| Crystal | Symmetry | Case | Theory | Remark | Result | experiment |
|---|---|---|---|---|---|---|
| Sr2NbO4 | I4/mmm, tetragonal | - | DFT-HSE06 | - | maximum absolute site-projected moment within Nb spheres 0.27 μB | - |
| MgIn9Bi2 | P4/mmm, tetragonal | - | DFT-r2SCAN | - | mean atoms-in-molecules (AIM) charge on Mg 1.38 e; mean atoms-in-molecules (AIM) charge on In -0.10 e; mean atoms-in-molecules (AIM) charge on Bi -0.25 e | - |
| Yb2AmTaO6 | P21/c, monoclinic | - | DFT-HSE06 | - | theoretical smallest direct band-gap energy E_g,dir 0.67 eV | - |
| YNi2B2 | Fddd, orthorhombic | -1% uniaxial strain along [001] | DFT-r2SCAN | - | longest Y bond length in the first coordination shell 3.548 Å; mean transverse strain ε_trans 0.410 % | - |
| Cs2CeCl6 | P-3m1, trigonal | - | r²SCAN and r²SCAN+rVV10 | - | ε_∞ 3.14; ionic permittivity 3.37; index of refraction (n) 1.77; linear birefringence 0.046; below-bandgap Fresnel reflectance 0.077; electronic contribution to the polarizability 28.3 Å³ per formula unit | - |
| NiRh3B2 | Ibam, orthorhombic | - | DFT-r2SCAN | - | B NQCC (absolute value) 0.068 MHz; B NQR frequency ν_NQR (highest line) 0.037 MHz | - |
| SrSn(AsO4)2 | P-3 | - | r²SCAN shifted to the HSE06 gap | - | ordinary refractive index at 589 nm 1.78; RI at 589 nm (along c) 1.80 | - |
| Cu3TaTe2Se2 | Cmm2 | temperature: 900, bands: hse06, carriers: electrons, doping: 19 | AMSET without the carriers' screening of phonons (r²SCAN's bands fitted to HSE06's, with spin-orbit coupling) | - | electron mobility at 900 K (AMSET) 18 cm²/(V s); AMSET electron mobility along the second-best axis at 900 K 19 cm²/(V s); ratio of POP to total scattering rate for electrons in the pristine crystal at T = 900 K 65 %; polar optical phonon scattering rate of electrons in the pure crystal at 900 K 38.7 per ps; μ_e (n = 10¹⁹ cm⁻³, 900 K, AMSET) 11 cm²/(V s); AMSET n-type conductivity at 900 K for n = 10¹⁹ cm⁻³ 18 S/cm | - |
| LaZn4 | Cmcm, orthorhombic | - | DFT-r2SCAN | - | a-axis lattice constant 6.299 Å; unit cell dimension b 10.22 Å; lattice parameter c 6.006 Å | a = 6.34, b = 10.312, c = 6.122 Å (296 K, diffraction, on the paper's own axes) |
| Rb2Cu3PaCl12 | C2/m, monoclinic | - | r²SCAN+U+rVV10 | - | atomic volume 29 Å³/atom | - |
| MgCd2HgS4 | I-42m, tetragonal | +0.5% biaxial strain in the (001) plane | DFT-PBEsol | doubtful | ε_s 11 | - |
| Ir4Ni | R-3m, rhombohedral | - | PET-OMat-S (machine-learned potential) | - | atomic volume 14 Å³/atom | - |